Experimental results

- BaTm2CuO5 (Pnma, 36 atoms per cell, diffraction): unit cell volume (experimental) 478.2 Å³